Computed values

tetragonal ordered In<sub>0.5</sub>Al<sub>0.5</sub>I<sub>2</sub> [I4<sub>1</sub>/a, #88] / HSE06 / computed smallest direct band-gap energy E<sub>g</sub>,dir 3.26 eV
rhombohedral MnTcCl<sub>6</sub> [R-3, #148] / r2SCAN+U / cell volume per atom 22.7 Å^3/atom
chalcopyrite LiGaTe<sub>2</sub> / GGA-PBEsol / unit-cell parameter a 6.319 Å / unit-cell parameter c 11.76 Å / calculated density 4.693 g/cm3 / average nearest-neighbor distance 2.649 Å / d<sub>min</sub>(Te–first shell) 2.623 Å / longest Te bond length in the first coordination shell 2.728 Å; vs experiment: a = 6.338, c = 11.701 Å (chalcopyrite, 300 K, powder XRD)
cubic Sr<sub>3</sub>Cr<sub>2</sub>Ir<sub>2</sub>O<sub>12</sub> [Pn-3m, #224] / r²SCAN / calculated density 6.85 g/cm3 / energy above the lowest-energy combination of other phases 152 meV per atom / cohesion energy 5.22 eV atom⁻¹
cubic FeIr<sub>3</sub> (111) surface [Pm-3m, #221], d<sub>slab</sub> = 4.3 Å / GGA-PBE (remark: doubtful) / computed E<sub>g</sub> 0.00 eV
hexagonal NaScI<sub>3</sub> [P-6c2, #188] / r2SCAN+rVV10 / calculated density 4.43 g/cm3 / energy above the lowest-energy combination of other phases 63 meV per atom / cohesion energy 3.24 eV atom⁻¹ / density of states at the Fermi level 0.44 per eV per atom
orthorhombic WMo<sub>2</sub>Si<sub>6</sub> [C222, #21] / PET-OMat-S+D3(BJ) (machine-learned potential) / cell volume per atom 13.1 Å^3/atom
tetragonal Cs<sub>2</sub>MgSnTe<sub>4</sub> [I-42m, #121] / r2SCAN+rVV10 / calculated density 4.93 g/cm3 / cohesion energy 3.06 eV atom⁻¹
tetragonal LiCd<sub>2</sub>P<sub>2</sub> [I4/mmm, #139] / GGA-PBE / lowest optical phonon frequency at Γ (imaginary shown as negative) -142.6 cm-1
orthorhombic TaO(BO<sub>3</sub>) [Pmn2<sub>1</sub>, #31] / r²SCAN / heat of formation -2.71 eV atom⁻¹
tetragonal InBN<sub>2</sub> [P-4m2, #115] / PET-OMat-S (machine-learned potential) / lowest optical phonon frequency at Γ (imaginary shown as negative) 238.4 cm-1
rhombohedral GaGeSe [R-3m, #166] / r2SCAN+rVV10 / electron DOS mass 0.10 m₀ / m*<sub>e</sub> along the lightest axis 0.09 m₀ / effective electron mass m<sub>n</sub>* in the direction of largest mass 0.13 m₀ / energy separation to the next conduction band at the CBM 1.12 eV / density of states effective mass of holes m<sub>dh</sub> 0.53 m₀ / lowest hole effective mass in any crystal direction 0.10 m₀
trigonal LiC<sub>3</sub>I [P-3, #147] / r2SCAN+rVV10 / calculated density 3.33 g/cm3 / energy above the lowest-energy combination of other phases 31 meV per atom / cohesion energy 5.76 eV atom⁻¹ / density of states at the Fermi level 0.00 per eV per atom
tetragonal LaCoBeSi<sub>2</sub> [I-4m2, #119] / r²SCAN / magnetization M 0.00 μB per atom
K2PdPb [Fm-3m] / r²SCAN (remark: the magnetic order is undecided) / maximum local magnetic moment 0.70 μ_B / saturation magnetic polarisation J<sub>s</sub> 0.00 T / absolute value of the spin polarization at E<sub>F</sub> 0.0 %
tetragonal DyMg<sub>4</sub>CuAg<sub>4</sub> [P4mm, #99], temperature: 800 / PET-OMat, by classical dynamics at 300 K / coefficient of linear thermal expansion (CLTE) at 300 K from MD simulations using a universal machine-learning potential 25.0 ppm/°C
trigonal TiW<sub>3</sub>Al<sub>2</sub>C<sub>2</sub> [P3m1, #156] / GGA-PBEsol / elastic stiffness c33 342.7 GPa / elastic stiffness c44 151.3 GPa / ν<sub>VRH</sub> 0.247 / polycrystalline longitudinal sound velocity 5.732 km/s / v<sub>t</sub> (polycrystal) 3.321 km/s / elastic Debye temperature θ<sub>D</sub> 465.7 K
tetragonal Ta<sub>3</sub>Fe<sub>5</sub>B<sub>2</sub> [P4/mbm, #127], spin-restricted / GGA-PBE / heat of formation -0.45 eV atom⁻¹
tetragonal Rb<sub>2</sub>MnCl<sub>5</sub> [P4/mmm, #123] / r2SCAN+U+rVV10 / current spin polarization along the optimal direction 0.0 % / maximum altermagnetic splitting ΔE<sub>max</sub> 0.00 eV / average altermagnetic (AM) splitting of opposite-spin bands 0.000 eV
monoclinic WMoS<sub>2</sub>Se<sub>2</sub> [Cm, #8], 2D sheet, number of layers: 2 / PBE+D3(BJ) / cleaving energy 0.57 J/m2
orthorhombic CuBe<sub>4</sub>As<sub>3</sub> [Ibca, #73] / r²SCAN / static dielectric constant κ 18.2
orthorhombic ordered PdGe<sub>0.5</sub>Si<sub>0.5</sub> (100) surface [Pmn2<sub>1</sub>, #31], d<sub>slab</sub> = 5.2 Å / PET-OMAD-S (machine-learned potential) / surface formation energy 1.36 J/m2
tetragonal CeCoIrSi<sub>2</sub> [I-4m2, #119] / r²SCAN / calculated density 9.12 g/cm3 / cohesion energy 5.94 eV atom⁻¹ / density of states at the Fermi level 0.534 per eV per atom
Tl3Fe4F13 [I4/mmm] / r²SCAN (remark: the magnetic order is undecided) / magnetization M 0.00 μB per atom
K2LiCoBr6 [Fm-3m] / r2SCAN+rVV10 / magnetization M 0.00 μB per atom
PbSnI6 [R3], sheet, 1 layer / LDA / cleaving energy 0.18 J/m2
NbMo3N4 [P-6m2] / r²SCAN (remark: without LO-TO splitting) / maximum zone-center phonon frequency (no LO-TO splitting) 616 cm-1
NbMo3 [Cmmm] / PET-MAD-S 1.6 (machine-learned potential) / cell volume per atom 16.3 Å^3/atom
rhombohedral SrHgO<sub>2</sub> [R-3m, #166], hydrogen interstitial (H<sub>i</sub>) / the study of a defect (r2SCAN+rVV10, against HSE06's band edges) / defect formation energy for a midgap Fermi level, minimized over the allowed atomic chemical potentials 1.27 eV
BeTiSi [P63/mmc] / GGA-PBEsol (remark: without LO-TO splitting) / maximum zone-center phonon frequency (no LO-TO splitting) 706 cm-1
rhombohedral HfVMoC<sub>2</sub> [R3m, #160] / GGA-PBEsol / calculated density 9.832 g/cm3 / average nearest-neighbor distance 2.113 Å / unit-cell parameter a 3.087 Å / unit-cell parameter c 21.45 Å / ⟨d<sub>NN</sub>⟩ (Hf site, 3-fold coordination) 2.199 Å
hexagonal HfTe [P-6m2, #187] / r²SCAN / magnetization M 0.00 μB per atom